Task: estimate the DFT (PBEsol) result for LiBO2 [I-42d].
Answer: net magnetization 0.00 μB/atom

Task: estimate the HSE06@PBE result for a sheet of In5GaTe2Se4.
Answer: E_vac − E_VBM 6.08 eV

Task: estimate the PBEsol+DMFT at 600 K with no U on the anions result for LiMn2SbO6 [R3] (double counting: following, kelvin: 600).
Answer: percentage of magnetic-ion-derived states at the poorer edge of the DMFT gap Eg, reported as 0 if Eg is zero or set by a wide band 34 %

Task: estimate the DFT (r2SCAN) result for Pt2HfIn [P63/mmc].
Answer: enthalpy of formation -0.93 eV atom⁻¹

Task: estimate the derived from perturbation theory for the dielectric response (r²SCAN) result for RbPdPS4 [I4/mcm].
Answer: maximum refractive index n over all polarization directions 2.50 and mean Born effective charge Z* of palladium 0.32 e

Task: estimate the r²SCAN+rVV10 result for Ba3ScPo2Se3 [P63/mcm].
Answer: enthalpy of formation -1.98 eV atom⁻¹

Q: What does DFT (r2SCAN) give for C15b Laves phase MgCu4Sn?
A: The net magnetization is 0.00 μB/atom.

Task: estimate the DFT (PBEsol) result for gallium(III) sulfide [R-3c].
Answer: incompressibility 95 GPa
In experiments on Ga2S3 (Cc), the bulk modulus is 47 GPa (powder, high-pressure X-ray diffraction).

Q: What does r²SCAN+rVV10 give for KBiAs [C2/m]?
A: The incompressibility is 21 GPa.

Task: estimate the DFT (r2SCAN) result for K2FeIO6 [P-3m1].
Answer: volume 16.4 Å³/atom

Task: estimate the DFT (r2SCAN) result for PrIr2Be2 [Fddd].
Answer: mass density 10.95 g/cc, energy relative to competing phases 34 meV per atom and density of states at the Fermi level 0.42 per eV per atom

Q: What does DFT-LDA give for Nb6PdAu [Pm-3]?
A: The volume is 16.8 Å³/atom.

Q: What does r²SCAN+U+rVV10 give for CsMnCrBr6 [F-43m]?
A: The average electron effective mass is 0.44 m_e.

Q: What does DFT (r2SCAN) give for Cu2RhO3 [C2/m]?
A: The volume is 11.4 Å³/atom.

Task: estimate the hybrid DFT (HSE06) result for YTiSbO6 [P312].
Answer: calculated Eg 4.72 eV

Task: estimate the B3LYP result for sodium nitride [Pm-3m].
Answer: calculated Eg 0.00 eV

Q: What does MACE-MPA-0 (machine-learned potential) give for ordered MgSe0.25Te0.75 [P-4m2] (biaxially strained by +1.5% in the (100) plane, cell otherwise fixed)?
A: The lowest optical phonon frequency at Γ (imaginary shown as negative) is 43.67 cm^-1.

Q: What does r²SCAN+rVV10 give for Ba2Cd2BiSb3 [P-4m2]?
A: The calculated Eg is 0.00 eV.

Task: estimate the DFT (r2SCAN) result for K2ZrMoN4 [I-4].
Answer: minimum eigenvalue of the hole effective-mass tensor 1.19 m_e, mh* along the heaviest direction 2.57 m_e, m*_DOS,h 2.66 m_e, energy separation to the next band at the valence band maximum 0.00 eV, smallest separation ΔE_min to the next band for near-edge hole states 0.00 eV and magnitude of the exchange splitting of the valence band edge 0.00 eV

Task: estimate the rev-vdW-DF2 result for Hg2O [C2/c].
Answer: calculated min. direct gap 0.66 eV

Task: estimate the PET-OMat-S+D3(BJ) (machine-learned potential) result for ordered WSe1.75S0.25 [Cm] (shear strain of +0.75% between the [001] and [010] directions).
Answer: E(ε) − E(0) 0.258 meV per atom and shear stress σs 0.566 GPa

Q: What does DFT (PBEsol) give for titanium diselenide [I41/amd]?
A: The C44 is 29.52 GPa, the Poisson's ratio (Voigt–Reuss–Hill average) is 0.203, the longitudinal sound velocity vl (polycrystalline) is 4.343 km s⁻¹, the polycrystalline shear wave velocity is 2.651 km s⁻¹ and the elastic Debye temperature θD is 314.4 K.
In experiments on TiSe2 (hexagonal layered, charge density wave state, P-3m1), the Debye temperature is 209 K (ceramic, calorimetric, low-temperature heat capacity fit).

Task: estimate the DFT (PBE) result for AlMo3 [P4/mmm] (remark: without LO-TO splitting).
Answer: top zone-centre optical mode 339 cm^-1

Q: What does r²SCAN+rVV10 give for Ba2SrBr6 [P-3]?
A: The mass density is 4.68 g/cc and the atomization energy per atom is 4.20 eV atom⁻¹.